Simulation summary

* Ba4Bi3 (I-43d): r2SCAN+rVV10 volume 42.5 Å³/atom; vs experiment: volume 41.94 Å³/atom (diffraction)
* KZnMnBr5 (C2/c): r2SCAN+U+rVV10 volume 29.8 Å³/atom
* W3VSi2C6 (P3m1), at 2.5 GPa: r2SCAN+SOC volume 11.6 Å³/atom
* VSnS2Se2 (P-3m1), -1% biaxial strain in the (0001) plane: HSE06+D3(BJ) volume 20.4 Å³/atom